Calculations on FePd [P4/nmm] with r²SCAN yield an energy above hull (E_hull) of 8 meV/atom, an atomization energy per atom of 4.50 eV/atom, a density of states at the Fermi energy of 0.61 per eV per atom, an unrenormalized Sommerfeld coefficient γ_0 of 2.90 mJ/(mol K²) and a mass density of 9.82 g/cm3.
With r²SCAN, we obtain for La₂Pt₄InGe₃ [P4̄m2, No. 115] an energy above hull (E_hull) of 25 meV/atom, an atomization energy per atom of 5.46 eV/atom, a density of states at the Fermi energy of 0.52 per eV per atom, an unrenormalized Sommerfeld coefficient γ_0 of 12.3 mJ/(mol K²), a mass density of 11.42 g/cm3 and a spin-orbit-corrected formation energy per atom of -0.975 eV/atom.
With r²SCAN, we obtain for Ti₉ZnGa₂ [P4/mmm, No. 123] an energy above hull (E_hull) of 10 meV/atom, an atomization energy per atom of 4.37 eV/atom, a density of states at the Fermi energy of 0.88 per eV per atom, an unrenormalized Sommerfeld coefficient γ_0 of 24.8 mJ/(mol K²) and a mass density of 5.44 g/cm3.
With r²SCAN, we obtain for Ni2PtAl [I-4m2] an energy above hull (E_hull) of 47 meV/atom, an atomization energy per atom of 5.19 eV/atom, a density of states at the Fermi energy of 1.16 per eV per atom, an unrenormalized Sommerfeld coefficient γ_0 of 10.96 mJ/(mol K²), a mass density of 11.36 g/cm3 and a spin-orbit-corrected formation energy per atom of -0.539 eV/atom.
Calculations on Ba₂Pd₄AuGe₃ [P4̄m2, No. 115] with r²SCAN yield an energy above hull (E_hull) of 86 meV/atom, an atomization energy per atom of 4.19 eV/atom, a density of states at the Fermi energy of 0.49 per eV per atom, an unrenormalized Sommerfeld coefficient γ_0 of 11.6 mJ/(mol K²), a mass density of 8.65 g/cm3 and a spin-orbit-corrected formation energy per atom of -0.631 eV/atom.
With r²SCAN, we obtain for Pt3SnBi2 [Cmcm] an energy above hull (E_hull) of 16 meV/atom, an atomization energy per atom of 4.52 eV/atom, a density of states at the Fermi energy of 0.42 per eV per atom, an unrenormalized Sommerfeld coefficient γ_0 of 5.88 mJ/(mol K²), a mass density of 14.02 g/cm3 and a spin-orbit-corrected formation energy per atom of -0.278 eV/atom.
Calculations on HfAgIn [Cmcm] with r²SCAN yield an energy above hull (E_hull) of 49 meV/atom, an atomization energy per atom of 4.00 eV/atom, a density of states at the Fermi energy of 0.38 per eV per atom, an unrenormalized Sommerfeld coefficient γ_0 of 2.67 mJ/(mol K²), a mass density of 11.15 g/cm3 and a spin-orbit-corrected formation energy per atom of -0.124 eV/atom.
Calculations on RuPtGaAl [Pmmm] with r²SCAN yield an energy above hull (E_hull) of 17 meV/atom, an atomization energy per atom of 5.36 eV/atom, a density of states at the Fermi energy of 0.18 per eV per atom, an unrenormalized Sommerfeld coefficient γ_0 of 1.68 mJ/(mol K²), a mass density of 11.83 g/cm3 and a spin-orbit-corrected formation energy per atom of -0.746 eV/atom.
With r²SCAN, we obtain for Zr₂Co [I4/mcm, No. 140] an energy above hull (E_hull) of 46 meV/atom, an atomization energy per atom of 5.54 eV/atom, a density of states at the Fermi energy of 0.85 per eV per atom, an unrenormalized Sommerfeld coefficient γ_0 of 5.97 mJ/(mol K²) and a mass density of 7.18 g/cm3. In the lab, it shows a Sommerfeld coefficient of 27.99 mJ/(mol K²) (at a low temperature, by calorimetry).
Calculations on Ca₂VPt₄Ge₃ [P4̄m2, No. 115] with r²SCAN yield an energy above hull (E_hull) of 45 meV/atom, an atomization energy per atom of 5.13 eV/atom, a density of states at the Fermi energy of 0.48 per eV per atom, an unrenormalized Sommerfeld coefficient γ_0 of 11.4 mJ/(mol K²), a mass density of 10.2 g/cm3 and a spin-orbit-corrected formation energy per atom of -0.793 eV/atom.
Calculations on TiVW₄ [C2/m, No. 12] with r²SCAN yield an energy above hull (E_hull) of 13 meV/atom, an atomization energy per atom of 6.94 eV/atom, a density of states at the Fermi energy of 0.82 per eV per atom, an unrenormalized Sommerfeld coefficient γ_0 of 11.58 mJ/(mol K²), a mass density of 14.93 g/cm3 and an E_coh (SOC) of 6.68 eV/atom.
With r²SCAN, we obtain for ErPt2 [Fd-3m] (remark: 4f levels left out) an energy above hull (E_hull) of 58 meV/atom, a density of states at the Fermi energy of 0.53 per eV per atom, an unrenormalized Sommerfeld coefficient γ_0 of 3.72 mJ/(mol K²), a mass density of 16.87 g/cm3 and a spin-orbit-corrected formation energy per atom of -1.181 eV/atom. Experiment gives ErPt2 (Fd-3m) a formation enthalpy of -323.3 kJ/mol (powder, direct synthesis calorimetry).